| Crystal | Symmetry | Method | Remark | Result | measured |
|---|---|---|---|---|---|
| AgInTe2 (silver indium ditelluride) | P-4m2, #115 | r2SCAN+rVV10 | may be too low, without LO-TO splitting | phonon cutoff frequency 188 cm⁻¹ | - |
| 3R-tungsten(IV) selenide | - | r2SCAN+rVV10 | - | phonon cutoff frequency 310 cm⁻¹; mean vibrational frequency 190 cm⁻¹; Debye characteristic temperature from the first moment of the phonon spectrum 365 K; maximum phonon gap 30 cm⁻¹; zero-point vibrational energy 35.3 meV/atom; specific heat capacity at constant volume c_V (T = 298 K) 0.203 kJ/(kg K) | WSe2 (P63/mmc): Debye temperature = 235 K (polycrystal, calorimetric, relaxation calorimetry) |
| pyrochlore Tl2Mn2O7 | - | r2SCAN+U | may be too low, without LO-TO splitting | phonon cutoff frequency 725 cm⁻¹ | - |
| Mg4MnTe4S | I-4, #82 | r2SCAN+rVV10 | - | phonon cutoff frequency 344 cm⁻¹; frequency of the highest longitudinal optical (LO) mode at the Γ point 342 cm⁻¹; mean vibrational frequency 170 cm⁻¹; Debye characteristic temperature from the first moment of the phonon spectrum 326 K; maximum phonon gap 31 cm⁻¹; zero-point vibrational energy 31.6 meV/atom | - |
| HfP2S6 | P42/m, #84 | DFT-r2SCAN | - | phonon cutoff frequency 634 cm⁻¹; mean vibrational frequency 270 cm⁻¹; Debye characteristic temperature from the first moment of the phonon spectrum 518 K; maximum phonon gap 73 cm⁻¹; zero-point vibrational energy 50.2 meV/atom; specific heat capacity at constant volume c_V (T = 298 K) 0.436 kJ/(kg K) | - |
| ilmenite nickel titanium trioxide | - | r2SCAN+U | - | phonon cutoff frequency 767 cm⁻¹; frequency of the highest longitudinal optical (LO) mode at the Γ point 762 cm⁻¹; mean vibrational frequency 379 cm⁻¹; Debye characteristic temperature from the first moment of the phonon spectrum 726 K; maximum phonon gap 0 cm⁻¹; zero-point vibrational energy 70.4 meV/atom | - |
| NbVP | Pnma | DFT-r2SCAN | - | phonon cutoff frequency 448 cm⁻¹; mean vibrational frequency 260 cm⁻¹; Debye characteristic temperature from the first moment of the phonon spectrum 498 K; maximum phonon gap 13 cm⁻¹; zero-point vibrational energy 48.3 meV/atom; specific heat capacity at constant volume c_V (T = 298 K) 0.371 kJ/(kg K) | - |
| CaInF3 | R3m | DFT-r2SCAN | - | phonon cutoff frequency 437 cm⁻¹; frequency of the highest longitudinal optical (LO) mode at the Γ point 437 cm⁻¹; mean vibrational frequency 195 cm⁻¹; Debye characteristic temperature from the first moment of the phonon spectrum 374 K; maximum phonon gap 23 cm⁻¹; zero-point vibrational energy 36.2 meV/atom | - |
| Ta3W | P4/mmm, #123 | DFT-r2SCAN | - | phonon cutoff frequency 187 cm⁻¹; mean vibrational frequency 132 cm⁻¹; Debye characteristic temperature from the first moment of the phonon spectrum 253 K; maximum phonon gap 0 cm⁻¹; zero-point vibrational energy 24.5 meV/atom; specific heat capacity at constant volume c_V (T = 298 K) 0.132 kJ/(kg K) | - |
| Ca2IrO4 | Cmmm, #65 | DFT-r2SCAN | has imaginary modes; may be too low, without LO-TO splitting | phonon cutoff frequency 575 cm⁻¹ | - |
| Zr2N2Se | P63/mmc, #194 | DFT-r2SCAN | - | phonon cutoff frequency 677 cm⁻¹; frequency of the highest longitudinal optical (LO) mode at the Γ point 658 cm⁻¹; mean vibrational frequency 322 cm⁻¹; Debye characteristic temperature from the first moment of the phonon spectrum 618 K; maximum phonon gap 43 cm⁻¹; zero-point vibrational energy 60.0 meV/atom | - |
| KMnBr3 | Pnma, #62 | r2SCAN+U+rVV10 | - | phonon cutoff frequency 229 cm⁻¹; frequency of the highest longitudinal optical (LO) mode at the Γ point 229 cm⁻¹; mean vibrational frequency 109 cm⁻¹; Debye characteristic temperature from the first moment of the phonon spectrum 209 K; maximum phonon gap 0 cm⁻¹; zero-point vibrational energy 20.3 meV/atom | - |